Crystal & Space group & Theory & Width of each of the two Ce³⁺ emission bands at room temperature [meV] \\
\hline
elpasolite Rb2NaYF6 & Fm-3m & a calculation of Ce³⁺'s light (PBEsol ΔSCF and a learned potential's force constants) & 387 \\